DFT (r2SCAN) predicts that Lu₃Si₅ (space group P6̄2m) has a heat of formation of -0.63 eV per atom. PET-OMAD-S (machine-learned potential) predicts that In₂PAs (space group I4̄2d) has a shear modulus (VRH average) of 28.61 GPa, a VRH-averaged elastic modulus E of 73.94 GPa, an elastic stiffness c11 of 83.55 GPa, an elastic stiffness c12 of 47.05 GPa, an elastic stiffness c13 of 47.33 GPa and an elastic stiffness c33 of 83.49 GPa. DFT (LDA) gives NaZnP (space group P4/nmm) a V/N of 17.5 Å³ per atom. DFT (PBEsol) gives Pt2Ga3 (space group P-3m1) (+0.75% biaxial strain in the (0001) plane) a (ρλ)_c of 22.89 10⁻¹⁶ Ω m², an E_strained − E_unstrained of 0.824 meV per atom and an avg. in-plane stress (+ = tension) of 1.268 GPa. r2SCAN, of the electrons alone, at long wavelengths predicts that calcium magnesium silicide (space group F4̄3m) has a refractive index anisotropy (Δn) of 0.000 and an optical refractive index of 3.310. DFT (r2SCAN) predicts that A15 niobium-tin (space group Pm3̄n) has a net magnetization of 0.00 μB per atom. DFT (PBEsol) gives stishovite (silica) (+1% [100] uniaxial strain) a c-axis lattice parameter of 2.671 Å, a ρ_calc of 4.238 g cm⁻³, a mean distance to the closest neighbouring atom of 1.763 Å, a distance from silicon to the closest atom in its first coordination shell of 1.763 Å, a longest center-to-vertex distance in the Si coordination polyhedron of 1.819 Å and a mean transverse normal strain of -0.274 %. As measured, unstrained SiO2 (stishovite, P42/mnm) has a = 4.18, c = 2.667 Å and a density of 4.28 g/cm³ (298 K, crystallographic). DFT (PBEsol) predicts that CaMg₂C₃N₆ (space group C2/m) has an ε(0) of 8.5. G0W0@r2SCAN gives Na₂MgH₄ (space group I4/mmm) (start: r²SCAN) a minimum direct gap from r²SCAN-based G₀W₀ of 6.72 eV and an offset of the smallest direct gap above the band gap in G0W0 starting from r2SCAN of 0.49 eV. DFT (r2SCAN) predicts that LiYGe (space group P6̄2m) has a ρ_calc of 4.56 g cm⁻³, a decomposition energy ΔEd (compound minus competing phases) of -88 meV per atom, an E_coh of 4.01 eV per atom and an electronic density of states at the Fermi level N(EF) of 0.04 per eV per atom. DFT (r2SCAN) gives MgIn₃ (space group I4/mmm) a net magnetization of 0.00 μB per atom. MS2 predicts that B2 LiHg has a V/N of 17.4 Å³ per atom. As measured, LiHg (Pm-3m) has a volume of 17.76 Å³/atom (diffraction).